Bi2Pt [No. 164] by DFT (PBE) => calculated bandgap 0.00 eV [measured: Bi2Pt (Pa-3): band gap 0 eV (a metal, no gap)]
CsCl-type AgMg, +4.5% biaxial (001) strain at constant perpendicular cell length by DFT (PBEsol) => electronic DOS in a window of about ±0.2 eV centered on the Fermi energy 0.291 states/eV per atom, average Fermi velocity 12.44 10⁵ m/s, unscreened plasma energy averaged over polarisation directions 8.273 eV, bare in-plane plasma frequency ω_p,ab 8.283 eV, intraband plasma energy for polarisation parallel to the c axis 8.253 eV, orientationally averaged ρλ figure of merit 9.518 10⁻¹⁶ Ω m²
AlBMo MAB phase [No. 63], (010) surface by r²SCAN+rVV10 => surface energy per unit area 2.19 J/m2
BaF5Ti [No. 19] by DFT (r2SCAN) => mass density 4.54 g/cm3, formation energy ΔE_cp relative to the most competing phases -40 meV/atom, cohesive energy (E_coh) 5.51 eV/atom
InGaSe2S [Cc] by r²SCAN, of the electrons alone, at long wavelengths => refractive index 2.533, n_max − n_min 0.127
CdMg2Zn2Te5 [Pm] by hybrid DFT (HSE06) => calculated bandgap 2.16 eV
AgCu2Sb [No. 187] by DFT (PBEsol) => electronic DOS in a window of about ±0.2 eV centered on the Fermi energy 0.463 states/eV per atom, average Fermi velocity 8.488 10⁵ m/s, unscreened plasma energy averaged over polarisation directions 7.611 eV, bare in-plane plasma frequency ω_p,ab 7.571 eV, intraband plasma energy for polarisation parallel to the c axis 7.690 eV, orientationally averaged ρλ figure of merit 7.928 10⁻¹⁶ Ω m²
Fe5Be2P [Ima2] by DFT (r2SCAN) => largest local moment 2.60 Bohr magnetons, magnetisation μ_0M 1.63 T, absolute DOS spin polarization at E_F 34 %, ferromagnetic stabilization energy relative to the lowest competing magnetic order 82 meV per magnetic atom